Simulation summary

Dy2FeSi2 (C2/m); r²SCAN; volume per atom 19 Å³/atom
ordered Sc0.5In0.5N (P3m1), [1-100] axis strained uniaxially by -1.5%; PET-OMat-S (machine-learned potential); volume per atom 15 Å³/atom
Ge7S5SeTe (R3m); GGA-PBEsol; volume per atom 21 Å³/atom
InPd6Mo (P4/mmm); r²SCAN; volume per atom 15 Å³/atom
Np2RbCl8 (P-1); r2SCAN+U; volume per atom 27 Å³/atom
Y3CdN (Pm-3m); GGA-PBEsol; volume per atom 22 Å³/atom
CdMgSrP2 (P2_1/c); GGA-PBEsol; volume per atom 23 Å³/atom
Zn6TiSc5 (Cmmm); r²SCAN; volume per atom 18 Å³/atom
KNiBr3 (P63/mmc); r2SCAN+U+rVV10; volume per atom 28 Å³/atom
mercury sulfide (P3m1); r²SCAN; volume per atom 26 Å³/atom; vs lab value: HgS (F-43m): volume 25.05 Å³/atom (diffraction)
α-beryllium hydride (Ibam); r²SCAN; volume per atom 8 Å³/atom; vs lab value: volume 8.09 Å³/atom (diffraction)
V3(BO3)2 (R-3); HSE06; volume per atom 10 Å³/atom
ordered GaSb0.25As0.75 (Cm); r²SCAN; volume per atom 24 Å³/atom
Al4BaO7 (P6_3/m); MACE-MPA-0 (machine-learned potential); volume per atom 12 Å³/atom
TiCe3K3S8 (R-3m); r2SCAN+rVV10; volume per atom 28 Å³/atom
Mg5SnO10B2 (C2/m); r²SCAN; volume per atom 10 Å³/atom